AgFrGeF6 (P312) was studied in DFT (r2SCAN), where its calculated band-gap energy equals 3.5 eV.
Within DFT (LDA), tellurium (P3_221) is found to have a calculated band-gap energy of 0.4 eV. Measurements on Te (helical chains) find a band gap of 0.33 eV.
AlIn4P4Sb (R3m) was studied in optB88-vdW, where its calculated band-gap energy equals 0.0 eV.
UNa2F8 (I4/mmm) (+3.6% biaxial strain in the (001) plane, other dimensions held) was studied in DD-r²SCANH, where its calculated band-gap energy equals 8.4 eV.
Within RS-DDH, gallium tantalate (Cmmm) is found to have a calculated band-gap energy of 4.0 eV. When GaTaO4 (P2/c) is measured, the band gap is 4.61 eV (powder, diffuse reflectance).
Within hybrid DFT (HSE06), Na3CrCO7P (P2_1/m) is found to have a calculated band-gap energy of 3.8 eV.
C9H8BrNO (P-1) (at 2 GPa) was studied in r²SCAN0, where its calculated band-gap energy equals 4.9 eV.
Er5Ga3 (P63/mcm) was studied in DFT (r2SCAN) (remark: 4f levels left out), where its calculated band-gap energy equals 0.0 eV.
C4H9N (P2_1/c) (+6.75% shear strain between [100] and [010]) was studied in r²SCAN+rVV10 (remark: doubtful: the cell may not be fully relaxed), where its calculated band-gap energy equals 4.5 eV.
Within vdW-DF, AlTaHf (P6_3/mmc) is found to have a calculated band-gap energy of 0.0 eV.
The (100) surface of BaAu (Pnma) (16.5 Å film) was studied in DFT (PBEsol), where its calculated band-gap energy equals 0.0 eV.
In3Zn2MgBa6 (Immm) was studied in optB88-vdW, where its calculated band-gap energy equals 0.0 eV.